r2SCAN+U predicts that Bi2Cu5B4O14 (P-1) (remark: the magnetic order is undecided) has a largest atomic moment of 0.72 μB, a magnetisation of 0.04 T and a lead of parallel spins over the best other order of -3 meV per magnetic atom.
r²SCAN predicts that Hf2Co2Zn (Immm) (remark: the magnetic order is undecided) has a largest atomic moment of 0.84 μB, a magnetisation of 0.00 T, a size of the spin polarisation at Fermi level of 0.00 % and a lead of parallel spins over the best other order of -4 meV per magnetic atom.
r2SCAN+U predicts that TiGeVO6 (P42nm) has a largest atomic moment of 0.81 μB, a magnetisation of 0.00 T and a lead of parallel spins over the best other order of -5 meV per magnetic atom.
r²SCAN gives Cr6Si5 (Ibam) (remark: the magnetic order is undecided) a largest atomic moment of 2.79 μB, a magnetisation of 0.24 T, a size of the spin polarisation at Fermi level of 28 % and a lead of parallel spins over the best other order of -36.2 meV per magnetic atom.
r²SCAN gives ZrFe₃ (R-3m) a largest atomic moment of 2.63 μB, a magnetisation of 1.22 T, a size of the spin polarisation at Fermi level of 15 % and a lead of parallel spins over the best other order of 79 meV per magnetic atom.
r²SCAN gives Co5Si3 (P63/mcm) a largest atomic moment of 1.06 μB, a magnetisation of 0.63 T, a size of the spin polarisation at Fermi level of 53 % and a lead of parallel spins over the best other order of 31 meV per magnetic atom.
r2SCAN+U predicts that Cu₁₅Fe₃Sc₁₆AlSnO₃₈N (P3) (remark: the magnetic order is undecided) has a largest atomic moment of 3.76 μB, a magnetisation of 0.06 T and a lead of parallel spins over the best other order of -330.5 meV per magnetic atom.
r²SCAN gives Fe4Ir3Ga (P-6m2) a largest atomic moment of 3.04 μB, a magnetisation of 0.64 T, a size of the spin polarisation at Fermi level of 34 % and a lead of parallel spins over the best other order of -122 meV per magnetic atom.
r2SCAN+U predicts that Y4Cr2NbSbO14 (C2/m) (remark: the magnetic order is undecided) has a largest atomic moment of 2.47 μB, a magnetisation of 0.26 T and a lead of parallel spins over the best other order of -1 meV per magnetic atom.
r²SCAN gives FeAlSi (Fdd2) a largest atomic moment of 1.23 μB, a magnetisation of 0.32 T, a size of the spin polarisation at Fermi level of 100 % and a lead of parallel spins over the best other order of 45 meV per magnetic atom.
r2SCAN+U predicts that FeSn(BO₃)₂ (R-3) has a largest atomic moment of 3.52 μB, a magnetisation of 0.00 T and a lead of parallel spins over the best other order of -1 meV per magnetic atom.
As measured, Ba2NiMoO6 (Fm-3m) has an ordered moment of 2.04 μB (for Ni, by neutron diffraction, on a powder). r2SCAN+U+rVV10 gives double perovskite Ba2NiMoO6 (Fm-3m) a largest atomic moment of 1.72 μB, a magnetisation of 0.00 T and a lead of parallel spins over the best other order of -15 meV per magnetic atom.
r2SCAN+U predicts that Mg₇PtMo₁₆O₃₂ (P1) has a largest atomic moment of 1.75 μB and a magnetisation of 0.00 T.
r²SCAN gives BeTiBO₄ (Pnma) (remark: the magnetic order is undecided) a largest atomic moment of 0.70 μB, a magnetisation of 0.20 T and a lead of parallel spins over the best other order of 1 meV per magnetic atom.
r²SCAN gives Ba₃B₂ (P6₃/mcm) (remark: the magnetic order is undecided) a largest atomic moment of 0.06 μB, a magnetisation of 0.07 T and a size of the spin polarisation at Fermi level of 1 %.